Compound	Symmetry	Case	Theory	Remark	Result	experiment
NaCd₂Zn₂P₃	R-3m	-	DFT (r2SCAN)	-	average phonon frequency of the Na atoms 144 1/cm; average phonon frequency of the Cd atoms 91 1/cm; average phonon frequency of the Zn atoms 139 1/cm; average phonon frequency of the P atoms 250 1/cm	-
schreibersite (triiron phosphide)	-	-	PBE+U	-	elastic constant C33 168 GPa; elastic constant C44 33.2 GPa; elastic constant C66 35.3 GPa	-
Hf₂CuC	P6₃/mmc	-	r2SCAN+SOC	-	volume 15 Å^3/atom	-
V₂IrNi₂Si₄	P3m1	-1% uniaxial strain along [0001]	vdW-DF-C09	-	density of states within about 0.2 eV of the Fermi energy 0.534 states/eV per atom; spin polarization near EF 38.00 %; largest local magnetic moment (spin contribution) 0.672 μB	-
ordered In₁.₅Ga₀.₅O₃	R-3	nitrogen replacing oxygen, site 18f at 0.02 0.2 0.4, in the growth that favours it most	r2SCAN with HSE06 band edges	further charges may be stable	charge-state +3 formation energy (EF at the VB maximum) -0.63 eV; charge-state +1 formation energy (EF at the VB maximum) 1.78 eV; charge-state 0 formation energy (EF at the VB maximum) 2.92 eV; charge-state -1 formation energy (EF at the VB maximum) 4.96 eV	-
dirubidium disulfide	P-62m	free carriers (electrons)	r2SCAN + spin-orbit coupling	-	Seebeck coefficient at 300 K and a carrier concentration of 1e+18 cm⁻³ -464 μV K⁻¹; Seebeck coefficient at 300 K and a carrier concentration of 1e+19 cm⁻³ -270 μV K⁻¹; Seebeck coefficient at 300 K and a carrier concentration of 1e+20 cm⁻³ -108 μV K⁻¹; Seebeck coefficient at 300 K and a carrier concentration of 1e+21 cm⁻³ -47 μV K⁻¹	-
RhNi₃	Pm-3m	-	DFT (LDA)	-	density of states within about 0.2 eV of the Fermi energy 1.980 states/eV per atom; average Fermi velocity 2.185 10⁵ m/s; spin polarization near EF -26.85 %; largest local magnetic moment (spin contribution) 0.473 μB	-
Y₂CH₂	P-3m1	holes in the valence band	r2SCAN + spin-orbit coupling	The undoped crystal's own electrons and holes change the coefficient by 10 μV/K or more up to 10²⁰ per cm³ at 300 K, up to 10²⁰ at 600 K and up to 10²⁰ at 900 K, and the second set's often at heavier doping and lower temperature too. Those values, of which some even have their sign reversed, hang on the overlap, and on giving electrons and holes the same relaxation time. r2SCAN can close a real gap. HSE06 gives these bands no gap	(S²σ/τ)_max at T = 300 K 0.55 ×10¹⁰ W/(m K² s); (S²σ/τ)_max at T = 600 K 1.5 ×10¹⁰ W/(m K² s); (S²σ/τ)_max at T = 900 K 2.6 ×10¹⁰ W/(m K² s)	-
Pb₂Te₃	C2/c	-	r2SCAN + spin-orbit coupling	The undoped crystal's own electrons and holes change the coefficient by 10 μV/K or more up to 10¹⁸ per cm³ at 300 K, up to 10¹⁹ at 600 K and up to 10²⁰ at 900 K, and the second set's often at heavier doping and lower temperature too. Those values hang on the gap, and on giving electrons and holes the same relaxation time. r2SCAN usually makes a gap too narrow. HSE06 gives these bands a gap of 0.42 eV	largest principal value of the undoped σ/τ tensor at 300 K 0.022 ×10¹⁸ per Ω m s; largest principal value of the undoped σ/τ tensor at 600 K 0.91 ×10¹⁸ per Ω m s; largest principal value of the undoped σ/τ tensor at 900 K 3.8 ×10¹⁸ per Ω m s; σ2/τ (undoped, 300 K) 0.017 ×10¹⁸ per Ω m s; σ2/τ (undoped, 600 K) 0.77 ×10¹⁸ per Ω m s; σ2/τ (undoped, 900 K) 3.3 ×10¹⁸ per Ω m s	-
HgGeTe	P3m1	-	G0W0@r2SCAN	-	G0W0 electron lifetime at 2 eV 8.2 fs; electron IMFP at 2 eV (G0W0) 8.0 nm; electron IMFP at 5 eV (G0W0) 2.2 nm; G0W0 hole lifetime at 2 eV 10.8 fs; inelastic mean free path (IMFP) of 2 eV holes from G₀W₀ 8.1 nm	-
BaSr₃Ca₂	P4/mmm	-	DFT (r2SCAN)	-	asymmetry parameter η of the Ba EFG tensor 0.00; asymmetry parameter η of the Ca EFG tensor 0.00	-
Zn₂PbO₄	Fd-3m	on the lattice of Ni2PbO4	hybrid DFT (HSE06)	-	wavenumber of the lowest-lying optical phonon at the Brillouin zone centre (negative if imaginary) 102.9 1/cm	-
SrPtSi₂	Cmcm	-	DFT (r2SCAN)	-	elastic tensor component C11 149 GPa; elastic tensor component C12 57.5 GPa; elastic tensor component C13 61.0 GPa; elastic tensor component C22 174 GPa; elastic tensor component C23 92.0 GPa; elastic tensor component C33 152 GPa	-
orthorhombic K₂Co₂(SO₄)₃	-	-	r2SCAN+U	-	energy above the ground-state hull 0.0 meV atom⁻¹; theoretical density 3.27 g/cm3	-
carbon dioxide-III	-	-	rVV10	without LO-TO splitting	top zone-centre optical mode 2294 1/cm	CO2 (alpha-CO2 (cubic), Pa-3): highest zone-centre phonon = 2344 cm⁻¹ (film, 65 K, infrared transmission spectroscopy)
β-trilithium phosphate	-	copper replacing lithium, site 2a at 0 0.16 0, in the growth that favours it most	r2SCAN with HSE06 band edges	further charges may be stable	E_form (EF at midgap) 0.45 eV	-
diamond cubic Si	Fd-3m	-	DFT (r2SCAN)	-	largest phonon frequency in the Brillouin zone 518 1/cm; DOS-weighted average phonon frequency ωav 337 1/cm; Debye temperature from the mean phonon frequency 646 K; widest gap in the phonon density of states 0 1/cm; zero-point vibrational energy 62.6 meV atom⁻¹; specific isochoric heat capacity cv at T = 298 K 0.702 kJ/(kg K)	Debye temperature = 645 K (compiled low-temperature limit)
Mn₇Fe	Fm-3m	-	PBEsol+DMFT at 600 K with a fixed double counting	-	DMFT magnetic-ion character of the band-edge states (lesser of the two edge values, 0 if there is no gap or a broad band defines it) 0.00 %	-
Sb₂TeS₂	R-3m	-	HSE06, on the structure from r2SCAN+rVV10	-	ion-clamped dielectric constant from the HSE06 hybrid functional 19.28	-
ZnCo4S8	F-43m	-	DFT (r2SCAN)	-	elastic tensor component C11 122 GPa; elastic tensor component C12 64.0 GPa; elastic tensor component C44 0.5 GPa	-
HfNb₂Si	Cmcm	-	DFT (r2SCAN)	-	electric field gradient (EFG) Vzz at hafnium nuclei -7.84 ×10²¹ V/m²; asymmetry parameter η of the Hf EFG tensor 0.73; Hf quadrupolar coupling constant CQ (absolute value) 639 MHz; highest nuclear quadrupole resonance frequency of hafnium 129 MHz; electric field gradient (EFG) Vzz at niobium nuclei 4.54 ×10²¹ V/m²; asymmetry parameter η of the Nb EFG tensor 0.66	-
Hf₂PtS₆	R-3	at 2 GPa	r2SCAN+D3(BJ)	doubtful	real part of the complex refractive index at 589 nm 3.763; optical constant k at λ = 589 nm 1.421	-
RbNaTiO₃	C2/c	holes in the valence band	r2SCAN + spin-orbit coupling	-	Seebeck coefficient at 900 K and a carrier concentration of 1e+18 cm⁻³ 883 μV K⁻¹; Seebeck coefficient at 900 K and a carrier concentration of 1e+19 cm⁻³ 685 μV K⁻¹; Seebeck coefficient at 900 K and a carrier concentration of 1e+20 cm⁻³ 487 μV K⁻¹; Seebeck coefficient at 900 K and a carrier concentration of 1e+21 cm⁻³ 290 μV K⁻¹	-
dimanganese trioxide	Ia-3	-	hybrid DFT (HSE06)	-	largest local magnetic moment (spin contribution) 3.892 μB	Mn2O3 (Pbca): ordered moment = 3.1 μB (for Mn, 2 K, neutron powder diffraction)
ordered SbOBr₀.₅Cl₀.₅	P4mm	-	hybrid DFT (HSE06)	-	calculated min. direct gap 3.17 eV; calculated band gap with SOC 2.39 eV; calculated direct band gap with SOC 3.10 eV	-
Ba₂SiTe₄	P2₁/m	holes in the valence band	r2SCAN + spin-orbit coupling	-	Seebeck coefficient at 900 K and a carrier concentration of 1e+18 cm⁻³ 616 μV K⁻¹; Seebeck coefficient at 900 K and a carrier concentration of 1e+19 cm⁻³ 421 μV K⁻¹; Seebeck coefficient at 900 K and a carrier concentration of 1e+20 cm⁻³ 232 μV K⁻¹; Seebeck coefficient at 900 K and a carrier concentration of 1e+21 cm⁻³ 87 μV K⁻¹	-
Zn₂In₂S₅	P6₃mc	-	r2SCAN+rVV10 and r2SCAN	signs depend on the cell's orientation	e15 component of the piezoelectric stress tensor 0.09 C/m2; e31 component of the piezoelectric stress tensor 0.19 C/m2; e33 component of the piezoelectric stress tensor 1.09 C/m2	-
BaAgHgF₆	P1	-	DFT (r2SCAN)	-	total magnetic moment per atom 0.1 Bohr magnetons per atom	-
ordered BaAuAgSn₁.₅Ge₀.₅	C2	-	HISS+SOC	doubtful: the cell and its end members may not have kept one structure	mixing energy relative to BaAuAgGe₂ and BaAuAgSn₂ in the I-4m2 structure -7.575 meV atom⁻¹	-
ordered Mg₀.₄Cd₀.₆S	Imm2	-1% biaxial strain in the (100) plane	DFT (r2SCAN)	-	wavenumber of the lowest-lying optical phonon at the Brillouin zone centre (negative if imaginary) 42.62 1/cm; orientationally averaged electronic relative permittivity εr,∞ 4.700; n_avg (long-wavelength limit, mean over directions) 2.168	-
Cu₂MgCr₄S₈	R-3m	-	hybrid DFT (HSE06)	-	electronic dielectric constant 8.45; index of refraction (n) 2.91; Δn 0.007; sub-bandgap reflectance 0.238; high-frequency polarizability α∞ 42.9 Å³ per formula unit	-
BiHg₂I₂	P-1	-	r2SCAN+rVV10	-	electric field gradient (EFG) Vzz at bismuth nuclei -37.0 ×10²¹ V/m²; asymmetry parameter η of the Bi EFG tensor 0.46; Bi quadrupolar coupling constant CQ (absolute value) 377 MHz; highest nuclear quadrupole resonance frequency of bismuth 61.8 MHz	-